{"compound": "calcium tin oxide", "space_group": "#62", "lab value": "volume 12.42 Å³/atom (diffraction)", "method": "vdW-DF-cx", "volume [A^3/atom]": 12}
{"compound": "intermetallic LiRhSn", "space_group": "#194", "method": "r2SCAN+DMFT at 600 K with a fixed double counting", "magnetic-ion character at the poorer band edge in DMFT, set to 0 if gapless or if a wide band determines the gap [%]": 0.00}
{"compound": "K3Al2As3", "space_group": "P21/m", "system": "Ge on As's site, site 2e at 0.31 0.25 0.47", "method": "HSE", "E(0/+1) - E_VBM [eV]": 0.40, "E_CBM - E(0/+1) [eV]": 1.69, "E(-1/0) - E_VBM [eV]": 0.46, "E_CBM - E(-1/0) [eV]": 1.63}
{"compound": "Nb5NiRu6", "space_group": "Immm", "method": "r²SCAN", "unscreened intraband plasma energy [eV]": 2.69, "unscreened plasma energy (minimum over polarisation directions) [eV]": 2.38, "lowest-energy plasmon [eV]": 11.16, "solar absorptance α_s (opaque) [%]": 39, "visible transmittance T_vis at a film thickness of 10 nm [%]": 10, "width of the photon-energy range with hyperbolic dispersion [eV]": 0.00}
{"compound": "intermetallic PrAgAl₂", "space_group": "#166", "method": "r²SCAN", "bulk modulus B_0 [GPa]": 83}
{"compound": "CsBaPS₄", "space_group": "#62", "method": "r2SCAN+rVV10", "band gap pressure coefficient [meV/GPa]": -56.7, "calculated volumetric deformation potential of the energy gap [eV]": 1.47, "calculated change in the smallest direct energy gap per unit volumetric strain [eV]": 1.44, "modulus of hydrostatic compression [GPa]": 25.9}
{"compound": "TaPCl", "space_group": "Cm", "system": "-1% biaxial strain in the (001) plane", "method": "rev-vdW-DF2", "volume [A^3/atom]": 19}
{"compound": "CsHSeO4", "space_group": "P21/c", "system": "holes", "method": "r2SCAN + spin-orbit coupling", "remark": "The holes are so heavy that they may hop rather than move in bands, which the calculation assumes", "S at carrier concentration 1e+18 cm⁻³ and T = 900 K [μV K⁻¹]": 856, "S at carrier concentration 1e+19 cm⁻³ and T = 900 K [μV K⁻¹]": 657, "S at carrier concentration 1e+20 cm⁻³ and T = 900 K [μV K⁻¹]": 459, "S at carrier concentration 1e+21 cm⁻³ and T = 900 K [μV K⁻¹]": 259}